KUTaO<sub>6</sub> (space group #74); r²SCAN shifted to the HSE06 gap; zero-frequency electronic refractive index: 1.96; ε<sub>∞</sub>: 3.84; index of refraction n for 589 nm light: 2.02; birefringence Δn at long wavelengths: 0.023; refractive-index anisotropy at 589 nm: 0.026; Abbe number: 22
Y<sub>2</sub>VO<sub>4</sub>(PO<sub>4</sub>) (space group #119); r²SCAN shifted to the HSE06 gap; zero-frequency electronic refractive index: 1.88; ε<sub>∞</sub>: 3.54; index of refraction n for 589 nm light: 1.92; birefringence Δn at long wavelengths: 0.134; refractive-index anisotropy at 589 nm: 0.145; Abbe number: 37
Rb<sub>3</sub>Cu<sub>5</sub>O<sub>4</sub> (space group #14); r²SCAN shifted to the HSE06 gap; zero-frequency electronic refractive index: 1.93; ε<sub>∞</sub>: 3.72; index of refraction n for 589 nm light: 2.03; birefringence Δn at long wavelengths: 0.029; refractive-index anisotropy at 589 nm: 0.038; Abbe number: 12
SrCrVO<sub>5</sub> (space group #15); r²SCAN+U shifted to the HSE06 gap; zero-frequency electronic refractive index: 2.12; ε<sub>∞</sub>: 4.48; index of refraction n for 589 nm light: 2.22; birefringence Δn at long wavelengths: 0.128; refractive-index anisotropy at 589 nm: 0.154; photon energy hν at the 1 per micron onset of direct absorption: 2.58 eV
Li<sub>4</sub>CoIrO<sub>6</sub> (space group #5); r²SCAN+U shifted to the HSE06 gap; zero-frequency electronic refractive index: 2.40; ε<sub>∞</sub>: 5.77; index of refraction n for 589 nm light: 2.55; birefringence Δn at long wavelengths: 0.321; refractive-index anisotropy at 589 nm: 0.763; photon energy hν at the 1 per micron onset of direct absorption: 1.57 eV
Ba<sub>2</sub>PuTiO<sub>6</sub> (space group #225); r²SCAN shifted to the HSE06 gap; zero-frequency electronic refractive index: 2.13; ε<sub>∞</sub>: 4.52; index of refraction n for 589 nm light: 2.19; Abbe number: 23; photon energy hν at the 1 per micron onset of direct absorption: 3.60 eV; theoretical energy difference ΔE (absorption onset minus band gap): 0.17 eV
La6O8Se (space group R-3); r²SCAN shifted to the HSE06 gap; zero-frequency electronic refractive index: 2.10; ε<sub>∞</sub>: 4.41; index of refraction n for 589 nm light: 2.15; birefringence Δn at long wavelengths: 0.024; refractive-index anisotropy at 589 nm: 0.025; Abbe number: 29
C<sub>11</sub>H<sub>14</sub>ClN<sub>3</sub>O<sub>2</sub>S (space group #2); r²SCAN+rVV10 shifted to the HSE06 gap; zero-frequency electronic refractive index: 1.80; ε<sub>∞</sub>: 3.23; index of refraction n for 589 nm light: 1.85; birefringence Δn at long wavelengths: 0.436; refractive-index anisotropy at 589 nm: 0.511; Abbe number: 20
K<sub>2</sub>BaPuF<sub>8</sub> (space group #119); r²SCAN shifted to the HSE06 gap; zero-frequency electronic refractive index: 1.49; ε<sub>∞</sub>: 2.22; index of refraction n for 589 nm light: 1.50; birefringence Δn at long wavelengths: 0.009; refractive-index anisotropy at 589 nm: 0.009; Abbe number: 74
Sr3In2As4 (space group C2/c); r²SCAN+rVV10 shifted to the HSE06 gap; zero-frequency electronic refractive index: 3.06; ε<sub>∞</sub>: 9.38; index of refraction n for 589 nm light: 3.72; birefringence Δn at long wavelengths: 0.182; refractive-index anisotropy at 589 nm: 0.286; photon energy hν at the 1 per micron onset of direct absorption: 1.44 eV
Na<sub>3</sub>AmBr<sub>6</sub> (space group #146); r²SCAN+rVV10 shifted to the HSE06 gap; zero-frequency electronic refractive index: 1.72; ε<sub>∞</sub>: 2.97; index of refraction n for 589 nm light: 1.76; birefringence Δn at long wavelengths: 0.011; refractive-index anisotropy at 589 nm: 0.017; photon energy hν at the 1 per micron onset of direct absorption: 2.59 eV
C<sub>9</sub>H<sub>8</sub>ClN<sub>9</sub>O<sub>6</sub> (space group #2); r²SCAN+rVV10 shifted to the HSE06 gap; zero-frequency electronic refractive index: 1.91; ε<sub>∞</sub>: 3.66; index of refraction n for 589 nm light: 2.11; birefringence Δn at long wavelengths: 0.538; refractive-index anisotropy at 589 nm: 0.872; photon energy hν at the 1 per micron onset of direct absorption: 2.55 eV
LiAu<sub>3</sub>TiTe<sub>4</sub> (space group #215); r²SCAN+rVV10 shifted to the HSE06 gap; zero-frequency electronic refractive index: 3.23; ε<sub>∞</sub>: 10.5; index of refraction n for 589 nm light: 4.67; photon energy hν at the 1 per micron onset of direct absorption: 1.81 eV; theoretical energy difference ΔE (absorption onset minus band gap): 0.29 eV; photon energy hν at the 10 per micron onset of direct absorption: 1.86 eV
CeS<sub>3</sub> (space group #63); r²SCAN+rVV10 shifted to the HSE06 gap; zero-frequency electronic refractive index: 2.80; ε<sub>∞</sub>: 7.84; index of refraction n for 589 nm light: 3.26; birefringence Δn at long wavelengths: 0.191; refractive-index anisotropy at 589 nm: 1.074; photon energy hν at the 1 per micron onset of direct absorption: 1.58 eV
Sr<sub>2</sub>AgSb (space group #225); r²SCAN shifted to the HSE06 gap+SOC; zero-frequency electronic refractive index: 6.00; ε<sub>∞</sub>: 36.0; index of refraction n for 589 nm light: 2.88; photon energy hν at the 1 per micron onset of direct absorption: 0.35 eV; theoretical energy difference ΔE (absorption onset minus band gap): 0.08 eV; photon energy hν at the 10 per micron onset of direct absorption: 0.59 eV
HgPuV<sub>2</sub>O<sub>8</sub> (space group #12); r²SCAN shifted to the HSE06 gap; zero-frequency electronic refractive index: 1.98; ε<sub>∞</sub>: 3.91; index of refraction n for 589 nm light: 2.04; birefringence Δn at long wavelengths: 0.097; refractive-index anisotropy at 589 nm: 0.113; Abbe number: 22
Rb4Ce3US8 (space group R-3m); r²SCAN+rVV10 shifted to the HSE06 gap; zero-frequency electronic refractive index: 2.29; ε<sub>∞</sub>: 5.25; index of refraction n for 589 nm light: 2.09; birefringence Δn at long wavelengths: 0.265; refractive-index anisotropy at 589 nm: 0.071; photon energy hν at the 1 per micron onset of direct absorption: 1.04 eV
C<sub>3</sub>H<sub>5</sub>F<sub>5</sub>N<sub>2</sub>O<sub>2</sub>V<sub>2</sub> (space group #4); r²SCAN+rVV10 shifted to the HSE06 gap; zero-frequency electronic refractive index: 1.65; ε<sub>∞</sub>: 2.72; index of refraction n for 589 nm light: 1.67; birefringence Δn at long wavelengths: 0.266; refractive-index anisotropy at 589 nm: 0.279; Abbe number: 48
WP<sub>2</sub>O<sub>7</sub> (space group #205); r²SCAN+U shifted to the HSE06 gap; zero-frequency electronic refractive index: 1.74; ε<sub>∞</sub>: 3.03; index of refraction n for 589 nm light: 1.72; photon energy hν at the 1 per micron onset of direct absorption: 1.81 eV; theoretical energy difference ΔE (absorption onset minus band gap): 0.24 eV; photon energy hν at the 10 per micron onset of direct absorption: 4.13 eV
TiSn<sub>2</sub>Se<sub>6</sub> (space group #12); r²SCAN+rVV10 shifted to the HSE06 gap; zero-frequency electronic refractive index: 3.37; ε<sub>∞</sub>: 11.4; index of refraction n for 589 nm light: 3.09; birefringence Δn at long wavelengths: 0.682; refractive-index anisotropy at 589 nm: 0.456; photon energy hν at the 1 per micron onset of direct absorption: 1.22 eV
C11H19Cl2FeN2PS (space group P-1); r²SCAN+rVV10 shifted to the HSE06 gap; zero-frequency electronic refractive index: 1.68; ε<sub>∞</sub>: 2.82; index of refraction n for 589 nm light: 1.70; birefringence Δn at long wavelengths: 0.136; refractive-index anisotropy at 589 nm: 0.148; Abbe number: 41
Ag<sub>2</sub>PuBr<sub>6</sub> (space group #14); r²SCAN+rVV10 shifted to the HSE06 gap; zero-frequency electronic refractive index: 2.45; ε<sub>∞</sub>: 6.01; index of refraction n for 589 nm light: 2.02; birefringence Δn at long wavelengths: 0.479; refractive-index anisotropy at 589 nm: 0.241; photon energy hν at the 1 per micron onset of direct absorption: 1.06 eV
BaCdOTe (space group P63mc); r²SCAN+rVV10 shifted to the HSE06 gap; zero-frequency electronic refractive index: 2.33; ε<sub>∞</sub>: 5.44; index of refraction n for 589 nm light: 2.50; birefringence Δn at long wavelengths: 0.149; refractive-index anisotropy at 589 nm: 0.223; photon energy hν at the 1 per micron onset of direct absorption: 2.61 eV
Y<sub>4</sub>N<sub>2</sub>Te<sub>3</sub> (space group #52); r²SCAN+rVV10 shifted to the HSE06 gap; zero-frequency electronic refractive index: 2.72; ε<sub>∞</sub>: 7.38; index of refraction n for 589 nm light: 3.00; birefringence Δn at long wavelengths: 0.152; refractive-index anisotropy at 589 nm: 0.244; photon energy hν at the 1 per micron onset of direct absorption: 2.58 eV
Cu<sub>3</sub>NiBr<sub>8</sub> (space group #12); r²SCAN+U+rVV10 shifted to the HSE06 gap; zero-frequency electronic refractive index: 2.36; ε<sub>∞</sub>: 5.55; index of refraction n for 589 nm light: 3.17; birefringence Δn at long wavelengths: 0.645; refractive-index anisotropy at 589 nm: 1.667; photon energy hν at the 1 per micron onset of direct absorption: 1.80 eV
K<sub>5</sub>H<sub>3</sub>F<sub>2</sub> (space group #12); r²SCAN shifted to the HSE06 gap; zero-frequency electronic refractive index: 1.51; ε<sub>∞</sub>: 2.28; index of refraction n for 589 nm light: 1.54; birefringence Δn at long wavelengths: 0.003; refractive-index anisotropy at 589 nm: 0.004; Abbe number: 27
Rb<sub>2</sub>In<sub>4</sub>O<sub>7</sub> (space group #162); r²SCAN shifted to the HSE06 gap; zero-frequency electronic refractive index: 1.90; ε<sub>∞</sub>: 3.63; index of refraction n for 589 nm light: 1.96; birefringence Δn at long wavelengths: 0.050; refractive-index anisotropy at 589 nm: 0.059; Abbe number: 19
C12H36AgBiI12N4 (space group P-1); r²SCAN+rVV10 shifted to the HSE06 gap; zero-frequency electronic refractive index: 2.06; ε<sub>∞</sub>: 4.23; index of refraction n for 589 nm light: 2.20; birefringence Δn at long wavelengths: 0.096; refractive-index anisotropy at 589 nm: 0.115; Abbe number: 8.1
Na<sub>2</sub>MnI<sub>2</sub>Br<sub>2</sub> (space group #65); r²SCAN+U+rVV10 shifted to the HSE06 gap; zero-frequency electronic refractive index: 1.89; ε<sub>∞</sub>: 3.56; index of refraction n for 589 nm light: 1.94; birefringence Δn at long wavelengths: 0.045; refractive-index anisotropy at 589 nm: 0.056; Abbe number: 25
Mg<sub>2</sub>TaN<sub>3</sub> (space group #15); r²SCAN shifted to the HSE06 gap; zero-frequency electronic refractive index: 2.35; ε<sub>∞</sub>: 5.50; index of refraction n for 589 nm light: 2.46; birefringence Δn at long wavelengths: 0.201; refractive-index anisotropy at 589 nm: 0.258; Abbe number: 15
K<sub>6</sub>Na<sub>3</sub>GaSb<sub>4</sub> (space group #194); r²SCAN+rVV10 shifted to the HSE06 gap; zero-frequency electronic refractive index: 2.65; ε<sub>∞</sub>: 7.00; index of refraction n for 589 nm light: 3.53; birefringence Δn at long wavelengths: 0.372; refractive-index anisotropy at 589 nm: 0.888; photon energy hν at the 1 per micron onset of direct absorption: 1.51 eV
Bi2Se3 (space group P21/m); r²SCAN+rVV10 shifted to the HSE06 gap; zero-frequency electronic refractive index: 3.81; ε<sub>∞</sub>: 14.5; index of refraction n for 589 nm light: 5.15; birefringence Δn at long wavelengths: 0.243; refractive-index anisotropy at 589 nm: 1.047; photon energy hν at the 1 per micron onset of direct absorption: 1.52 eV; vs measured: Bi2Se3 (R-3m): electronic permittivity 25.6 (in the basal plane, infrared reflectivity)